First-principles data

We ran PBEsol+DMFT on Co<sub>3</sub>Si<sub>2</sub> in R-3m, no. 166 (fixed Co<sub>3</sub>Ge<sub>2</sub> cell) and found that its electronic specific-heat coefficient γ is 27.760 mJ/(mol K²).
When RuCuP in F-43m, no. 216 is calculated with DFT (r2SCAN), the lowest zone-centre optic mode frequency (negative when imaginary) is 214.0 cm^-1, the mean linear thermal expansivity at room temperature is 8.983 10⁻⁶/K, the Grüneisen parameter at room temperature is 1.950, the C<sub>p</sub>(300 K) is 69.24 J/(mol K) and the entropy at 298.15 K is 83.43 J/(mol K).
When ordered LaNi<sub>2</sub>In<sub>0.5</sub>Ga<sub>0.5</sub> in P-3m1, no. 164 is calculated with DFT (r2SCAN), the energy above hull (E<sub>hull</sub>) is 72 meV atom⁻¹, the atomization energy per atom is 4.38 eV per atom, the D(E<sub>F</sub>) is 0.68 per eV per atom, the bare linear specific-heat coefficient γ<sub>b</sub> is 6.36 mJ/(mol K²) and the D<sub>calc</sub> is 7.54 g/cm^3.
When Ca<sub>4</sub>AgBi in C2/c, no. 15 is calculated with DFT (r2SCAN), the energy above hull (E<sub>hull</sub>) is 94 meV atom⁻¹, the atomization energy per atom is 2.73 eV per atom, the D(E<sub>F</sub>) is 0.46 per eV per atom, the bare linear specific-heat coefficient γ<sub>b</sub> is 6.48 mJ/(mol K²), the D<sub>calc</sub> is 3.90 g/cm^3 and the spin-orbit-corrected formation energy per atom is -0.476 eV per atom.
When HoScO<sub>3</sub> in Pnma, no. 62 is calculated with r²SCAN, harmonic, at constant volume, the C<sub>V</sub>(298 K) from r2SCAN harmonic phonons is 98.0 J/(mol K).
When La<sub>3</sub>Rh<sub>4</sub>Ga<sub>4</sub> in I-43m, no. 217 is calculated with DFT (r2SCAN), the energy above hull (E<sub>hull</sub>) is 46 meV atom⁻¹, the atomization energy per atom is 4.93 eV per atom, the D(E<sub>F</sub>) is 0.65 per eV per atom, the bare linear specific-heat coefficient γ<sub>b</sub> is 16.8 mJ/(mol K²) and the D<sub>calc</sub> is 8.07 g/cm^3.
We ran r²SCAN, harmonic, at constant volume on Ni<sub>4</sub>SiB in P2<sub>1</sub>/m, no. 11 and found that its C<sub>V</sub>(298 K) from r2SCAN harmonic phonons is 127.8 J/(mol K).
In experiments on TiSi2 (Fddd), the Sommerfeld coefficient is 3.36 mJ/(mol K²) (from 1.6 to 22 K, from the heat capacity, on a single crystal). When C54 TiSi<sub>2</sub> in Fddd, no. 70 (+2.4% [001] uniaxial strain) is calculated with PBEsol+DMFT, the electronic specific-heat coefficient γ is 3.027 mJ/(mol K²).
In the lab, Ni3In (P63/mmc) shows a Sommerfeld coefficient of 51.6 mJ/(mol K²) (with the phonons' share taken from Ni₃Sn, at a low temperature, from the heat capacity, on a sintered polycrystal). When D019 Ni<sub>3</sub>In is calculated with PBEsol+DMFT, the electronic specific-heat coefficient γ is 28.112 mJ/(mol K²).
In the lab, Li4RhH5 (orthorhombic, Cmcm) shows a density of 2.895 g/cm³ (single crystal, X-ray density from unit cell, single-crystal X-ray diffraction). When Li<sub>4</sub>RhH<sub>5</sub> in I4/mmm, no. 139 is calculated with DFT (r2SCAN), the energy above hull (E<sub>hull</sub>) is 79 meV atom⁻¹, the atomization energy per atom is 2.74 eV per atom, the D(E<sub>F</sub>) is 0.14 per eV per atom, the bare linear specific-heat coefficient γ<sub>b</sub> is 3.3 mJ/(mol K²) and the D<sub>calc</sub> is 2.73 g/cm^3.
We ran PBEsol+DMFT on Tb<sub>3</sub>Y<sub>2</sub>Ru<sub>2</sub>O<sub>12</sub> in C2/m, no. 12 and found that its electronic specific-heat coefficient γ is 81.43 mJ/(mol K²).
When Sr<sub>2</sub>Zn<sub>6</sub>Sn<sub>3</sub> in P-62m, no. 189 is calculated with DFT (r2SCAN), the energy above hull (E<sub>hull</sub>) is 59 meV atom⁻¹, the atomization energy per atom is 2.34 eV per atom, the D(E<sub>F</sub>) is 0.20 per eV per atom, the bare linear specific-heat coefficient γ<sub>b</sub> is 5.1 mJ/(mol K²), the D<sub>calc</sub> is 6.07 g/cm^3 and the spin-orbit-corrected formation energy per atom is -0.322 eV per atom.